First-principles data

According to non-SCC DFTB (tight binding), w-BN has a computed min. direct gap of 8.847 eV. When BN (hexagonal (layered), P63/mmc) is measured, the smallest direct gap is 6.42 eV (film, 300 K, photocurrent excitation spectroscopy). At the HSE06+D3(BJ) level, NaHF2 [R-3m, rhombohedral] shows a computed min. direct gap of 9.302 eV.